* tetragonal NaPmSe2O8 [I-4m2]: r2SCAN meta-GGA average net Bader charge per Na atom 0.91 e, average net Bader charge per Pm atom 2.36 e, average net Bader charge per Se atom 3.01 e, average net Bader charge per O atom -1.16 e
* orthorhombic Ag3SbS4 [Pmn21]: r2SCAN shifted to the HSE06 gap theoretical energy difference ΔE (absorption onset minus band gap) 0.07 eV, direct-transition absorption onset at α = 10 × 10⁴ cm⁻¹ 2.11 eV, direct absorption coefficient at 589 nm 10 per μm, photovoltaic efficiency limit of a 0.5 μm film from direct optical transitions 31.2 %
* monoclinic potassium metasilicate [P21/c]: r2SCAN0 mean atomic volume 16 Å³/atom [observed: volume 16.80 Å³/atom (diffraction)]
* orthorhombic K2HgBr2O12N2 [Pnnm]: r2SCAN meta-GGA (remark: has imaginary modes; without LO-TO splitting) ω_max(Γ) 1465 cm⁻¹
* a-Sb51Si13Te36: r2SCAN+rVV10 (remark: a learned potential made the glass; this method failed its lab check; its conductivities tend to be low) harmonic (Allen-Feldman) thermal conductivity at 600 K 0.141 W/m·K
* tetragonal SnPt2Hf2 [P4/mbm]: r2SCAN meta-GGA real relative permittivity (n² − k²) at 633 nm 4.9, imaginary permittivity ε″ at 633 nm 22
* tetragonal Mo4Zr [I4/m]: HSEsol theoretical E_gap 0.0 eV
* tetragonal In3Ta [I4/mmm]: BEEF-vdW average DOS within approximately ±0.2 eV of the Fermi level 0.364 states/eV per atom, average Fermi velocity 3.411 10⁵ m/s
* monoclinic SnCoY4 [C2/c], 119Sn Mössbauer spectroscopy: r2SCAN meta-GGA isomeric shift of Sn referred to CaSnO3 or SnO2 1.79 mm/s, quadrupole splitting ΔEQ of Sn -1.04 mm/s, principal component of the electric field gradient at the tin site 12.5 ×10²¹ V/m², ηQ(Sn) 0.06
* trigonal Mo2FeKO8 [P-3m1]: r2SCAN+U ⟨V_Bader⟩(K) 19.3 Å^3, ⟨V_Bader⟩(Fe) 7.4 Å^3, ⟨V_Bader⟩(Mo) 11.3 Å^3, ⟨V_Bader⟩(O) 17.8 Å^3
* tetragonal calcium orthoplumbate [I4/mmm]: r2SCAN meta-GGA average electron effective mass 0.43 m_e
* orthorhombic tetraindium tritelluride [Pnnm]: r2SCAN+rVV10 (remark: without LO-TO splitting) ω_max(Γ) 205 cm⁻¹